| formula | space group | system | experiment | theory | remark | result |
|---|---|---|---|---|---|---|
| TiNbN | P31m, trigonal | - | - | MACE-MPA-0 (machine-learned potential) | - | lowest zone-center optical phonon frequency (negative if imaginary) 143.4 cm⁻¹ |
| ZrCaN₂ | R3̄m, rhombohedral | at 4.5 gigapascals | - | DFT-PBEsol | - | lowest zone-center optical phonon frequency (negative if imaginary) 160.2 cm⁻¹; isotropic average of the lattice thermal conductivity tensor at 300 K 17.94 W/m·K; lattice contribution to the thermal conductivity normal to the c axis at 300 K 20.46 W/m·K; lattice thermal conductivity in the c direction at 300 K 12.90 W/m·K; average lattice thermal conductivity of the isotopically pure crystal at 300 K 18.61 W/m·K |
| L10 iron platinum | - | - | - | DFT-PBEsol | - | lowest zone-center optical phonon frequency (negative if imaginary) 167.8 cm⁻¹ |
| LuSbCl6 | C2 | - | - | HSE06+D3 | - | lowest zone-center optical phonon frequency (negative if imaginary) 37.80 cm⁻¹ |
| Li₂KSb | R3̄m, rhombohedral | - | - | DFT-PBEsol | - | lowest zone-center optical phonon frequency (negative if imaginary) 66.62 cm⁻¹ |
| GaLaLi₂O₄ | I4̄2m, tetragonal | - | - | GAM | - | lowest zone-center optical phonon frequency (negative if imaginary) 130.9 cm⁻¹; average electronic part of the relative permittivity 3.948; zero-frequency electronic refractive index (directional average) 1.987; Δn (n_e − n_o) -0.014 |
| Ba₃B₂Hf₃O₁₂ | P6̄2m, hexagonal | - | - | r2SCAN+D3(BJ)-ATM | - | lowest zone-center optical phonon frequency (negative if imaginary) 59.38 cm⁻¹; average electronic part of the relative permittivity 3.654; zero-frequency electronic refractive index (directional average) 1.912; Δn (n_e − n_o) 0.043 |
| ordered Sn₀.₅Ge₀.₅ | C2/m, monoclinic | at 2 gigapascals | - | GFN1-xTB (tight binding) | - | lowest zone-center optical phonon frequency (negative if imaginary) 29.29 cm⁻¹ |
| SiSSe | C2/m, monoclinic | -4.5% isotropic strain within the (001) plane | - | SevenNet-0+D3(BJ) (machine-learned potential) | - | lowest zone-center optical phonon frequency (negative if imaginary) 67.90 cm⁻¹ |
| Sc2NbZn | P4/mmm | -3.6% biaxial strain in the (100) plane, other dimensions held | - | PET-OMat-S (machine-learned potential) | - | lowest zone-center optical phonon frequency (negative if imaginary) 125.8 cm⁻¹ |
| CoIn2 | I4/mcm | - | - | DFT-r2SCAN | doubtful | lowest zone-center optical phonon frequency (negative if imaginary) 25.73 cm⁻¹ |
| NiCo₃V₂ | Cmmm, orthorhombic | at 10 gigapascals | - | DFT-r2SCAN | - | lowest zone-center optical phonon frequency (negative if imaginary) 159.7 cm⁻¹ |
| AlK₂H₅ | P4/mmm, tetragonal | - | - | r2SCAN+D3(BJ) | - | lowest zone-center optical phonon frequency (negative if imaginary) 106.2 cm⁻¹; average electronic part of the relative permittivity 2.792; zero-frequency electronic refractive index (directional average) 1.671; Δn (n_e − n_o) 0.094 |
| rhombohedral BaTiO3 | R3m | +2% biaxial strain in the (10-10) plane | unstrained BaTiO3 (P4mm): thermal conductivity = 3 W/(m K) (ceramic), thermal conductivity = 5.5 W/(m K) (in the basal plane, 300 K, steady state), thermal conductivity = 2.6 W/(m K) (single crystal, along c, 295 K, frequency-domain thermoreflectance) | DFT-PBEsol | - | lowest zone-center optical phonon frequency (negative if imaginary) 148.9 cm⁻¹; isotropic average of the lattice thermal conductivity tensor at 300 K 5.615 W/m·K; lattice contribution to the thermal conductivity normal to the c axis at 300 K 5.868 W/m·K; lattice thermal conductivity in the c direction at 300 K 5.111 W/m·K; average lattice thermal conductivity of the isotopically pure crystal at 300 K 5.635 W/m·K |
| Ta₂GeC | P6₃/mmc, hexagonal | - | - | DFT-HSE06 | - | lowest zone-center optical phonon frequency (negative if imaginary) 79.87 cm⁻¹ |
| Pd₂La₂GeAs | P6̄m2, hexagonal | at 2 gigapascals | - | DFT-r2SCAN | - | lowest zone-center optical phonon frequency (negative if imaginary) 43.95 cm⁻¹ |